DFT results

Crystal & Symmetry & Case & Method & Remark & Electronic specific-heat coefficient γ [mJ/(mol K²)] & observed \\
\hline
VZrS$_{3}$Te & No. 156 & - & PBEsol+DMFT & - & 45.258 & - \\
CrIn$_{2}$SbO$_{8}$ & No. 65 & keeping the MoIn$_{2}$SbO$_{8}$ lattice & PBEsol+DMFT & - & 56.54 & - \\
ZrCrB & No. 129 & (001) slab, 6.7 Å thick film & PBEsol+DMFT & - & 6.180 & - \\
Ta$_{2}$Co & No. 140 & [110] axis strained uniaxially by +3% & PBEsol+DMFT & - & 6.315 & - \\
MgZr2Rh & P4mm & at 4.5 GPa & PBEsol+DMFT & - & 3.824 & - \\
TiHf$_{2}$Ge$_{6}$ & No. 21 & - & PBEsol+DMFT & - & 8.964 & - \\
ScCu$_{7}$O$_{12}$ & No. 204 & keeping the YCu$_{7}$O$_{12}$ lattice & PBEsol+DMFT & - & 27.14 & - \\
TiMoFe & Imma & - & PBEsol+DMFT & - & 8.643 & - \\
TiVMo$_{2}$N$_{4}$ & No. 187 & (11$\bar{2}$0) slab, 4.2 Å thick film & PBEsol+DMFT & - & 16.872 & - \\
niobium digermanide (NbGe2) & No. 139 & (001) biaxial strain, ε = -1.5% & PBEsol+DMFT & - & 2.181 & NbGe2 (P6222): Sommerfeld coefficient = 7.35 mJ/(mol K²) (by heat capacity, on a single crystal) \\
Lu2Pd2PBiO2 & P4mm & on the lattice of La2Pd2PBiO2 & PBEsol+DMFT & - & 13.960 & - \\
TiSn & I4/mmm & - & PBEsol+DMFT & - & 6.738 & - \\
CoRuSb$_{2}$ & No. 11 & - & PBEsol+DMFT & - & 3.816 & - \\
Hf$_{2}$VS$_{6}$ & No. 148 & (0001) biaxial strain, ε = +3% & PBEsol+DMFT & - & 56.268 & - \\
Sc$_{2}$Fe$_{2}$CSn$_{2}$ & No. 12 & - & PBEsol+DMFT & - & 71.89 & - \\
Mo2N & R-3m & - & PBEsol+DMFT & - & 4.761 & - \\
Ni$_{4}$Au$_{3}$ & No. 139 & - & PBEsol+DMFT & - & 93.03 & - \\
VCo2Ga & Fm-3m & - & PBEsol+DMFT & - & 37.308 & - \\
HfFe$_{2}$ & No. 227 & - & PBEsol+DMFT & - & 28.071 & - \\
V$_{6}$GaNi & No. 200 & (1+1) SL & PBEsol+DMFT & - & 58.568 & - \\
Sr$_{3}$Ta$_{2}$TiO$_{9}$ & No. 164 & [11$\bar{2}$0] axis strained uniaxially by -2.4% & PBEsol+DMFT & - & 11.90 & - \\
CoPtAl$_{2}$ & No. 4 & [100] axis strained uniaxially by -0.75% & PBEsol+DMFT & - & 12.136 & - \\
Ti$_{2}$NbCN$_{2}$ & No. 139 & - & PBEsol+DMFT & - & 5.304 & - \\
FeGa & No. 191 & - & PBEsol+DMFT & - & 39.18 & - \\
CrRh$_{2}$ & No. 194 & (10$\bar{1}$0) slab, 4.6 Å thick film & PBEsol+DMFT & - & 15.453 & - \\
Ti2IrCo & R-3m & - & PBEsol+DMFT & - & 26.220 & - \\
FeMg5Cd & Ama2 & - & PBEsol+DMFT & not the ground state & 23.653 & - \\
Ta$_{3}$Os$_{2}$RuFe$_{3}$Zn$_{3}$ & No. 44 & - & PBEsol+DMFT & - & 56.21 & - \\
CrRh$_{4}$ & No. 87 & [100] axis strained uniaxially by -1% & PBEsol+DMFT & - & 32.400 & - \\
CuSiSO$_{2}$ & No. 26 & - & PBEsol+DMFT & - & 3.625 & - \\
Sr$_{3}$MnN$_{3}$ & No. 176 & - & PBEsol+DMFT & - & 48.272 & - \\
rock-salt vanadium carbide (VC) & - & shear strain of +2.25% between the [110] and [001] directions & PBEsol+DMFT & - & 3.014 & unstrained VC (Fm-3m): Sommerfeld coefficient = 3.14 mJ/(mol K²) (nearly stoichiometric composition) \\